Computed values

At the DFT-r2SCAN level, LuAl (Pbcm, No. 57) shows an enthalpy of formation of -0.45 eV per atom.

According to DFT-r2SCAN, MgHf2Al3 (P6_3/mmc, No. 194) has a Hf magnetic moment of 0.20 μ_B.

At the PBEsol+U level, perovskite MnTiO3 (remark: not the ground state) shows a max. atomic spin moment m_s of 4.562 μ_B. As measured, MnTiO3 (trigonal, R-3) has an ordered moment of 4.55 μB (for Mn, 4.2 K).

According to DFT-r2SCAN, LiB13C2 (Imma, No. 74) has a cell volume per atom of 7.7 A^3/atom.

According to r2SCAN + SOC, AlV2Te4 (Fd-3m, No. 227) has a m_orb(Al) for M ∥ a of 0.003 μ_B, a m_orb(V) for M ∥ a of -0.028 μ_B and a m_orb(Te) for M ∥ a of 0.009 μ_B.

According to DFT-r2SCAN, VBO4 (I-4, No. 82) has a shear modulus G of 24 GPa and a Young's modulus of 52 GPa.

At the DFT-PBEsol level, Sn3SeTeS (C2, No. 5) (remark: doubtful: the cell and its end members may not have kept one structure) shows a ΔE_mix vs. Immm Sn3SeTe2 and Immm Sn3SeS2 of 21.64 meV atom⁻¹.

At the AM05 level, Y4Ge3 (I-43d) (at 1.5 GPa) (remark: doubtful: the average over energy may be far from the value at the Fermi level itself, and can even change the other way) shows an average DOS within approximately ±0.4 eV of the Fermi level of 0.433 states/eV per atom.

According to r2SCAN+rVV10, Ca5Al2Sb6 (Pbam, No. 55) has a shear modulus G of 27.7 GPa, a Young's modulus of 68.9 GPa, a Poisson's ratio of 0.24, a ρ of 4.35 g/cm3, a bulk modulus B of 44.4 GPa and a universal elastic anisotropy index of 0.14. Experimentally, Ca5Al2Sb6 (Pbam) has a shear modulus of 24.8 GPa (polycrystal, 300 K, ultrasonic sound velocities), a density of 4.31 g/cm³ (theoretical density from unit cell) and a bulk modulus of 39.4 GPa (speed of sound).

According to DFT-r2SCAN, ScRe2/c-BN(001) has an interface energy of 3.88 J/m^2.

According to DFT-r2SCAN, ordered Rh3Al2.5Ga1.5 (Pm, No. 6) has a cell volume per atom of 14.7 A^3/atom.

At the DFT-r2SCAN level, PdSi/AlAs(001) shows an interface energy of 0.82 J/m^2.